Values from experiment

composition	unit cell volume (measured) [Å³]
Ba8U3Hg3S18 (P-6, 96 atoms per cell, 273 K, diffraction)	2700
RbAlF4 (P4/mmm, 6 atoms per cell, diffraction)	84